tetragonal Ca$_{2}$Cu$_{6}$P$_{5}$ (space group #139)
functional: DFT-r2SCAN
Δ$_{SC}$: 0.10 meV
relative spread of SC gap values: 210 %
London penetration depth λ$_{L}$: 79 nm
coherence length: 760 nm
phonon-enhanced Sommerfeld coefficient: 8.0 mJ/(K² mol of formula units)
electronic density of states N(E$_{F}$) for both spin directions: 0.17 per eV per atom
observed: Sommerfeld coefficient 5.64 mJ/(mol K²) (from 1.8 to 10 K, from the heat capacity, on a polycrystal)

AuSn$_{2}$ alloyed with Pt at 3 of 8 Au positions and Ga at 5 of 16 Sn positions
functional: DFT-r2SCAN
remark: it fails the test of stability
ΔV/V on formation from the elements: 1.15 %
formation enthalpy ΔH$_{f}$: -0.2780 eV/atom
energy with respect to the most stable combination of other phases: 0.0586 eV/atom

BaAuAs2 (space group Cmcm)
functional: r²SCAN+rVV10
E above hull: 48 meV atom⁻¹
cohesive energy (E$_{coh}$): 3.81 eV/atom
N(E$_{F}$): 0.37 per eV per atom
γ$_{band}$: 3.44 mJ/(mol K²)
volumetric mass density: 8.13 g/cm3
ΔH$_{f}$ (incl. SOC): -0.780 eV/atom

tetragonal Sr$_{2}$Pd$_{5}$Cu$_{2}$Bi (space group #127)
functional: DFT-r2SCAN
E above hull: 18 meV atom⁻¹
cohesive energy (E$_{coh}$): 3.91 eV/atom
N(E$_{F}$): 0.20 per eV per atom
γ$_{band}$: 4.8 mJ/(mol K²)
volumetric mass density: 9.21 g/cm3
ΔH$_{f}$ (incl. SOC): -0.473 eV/atom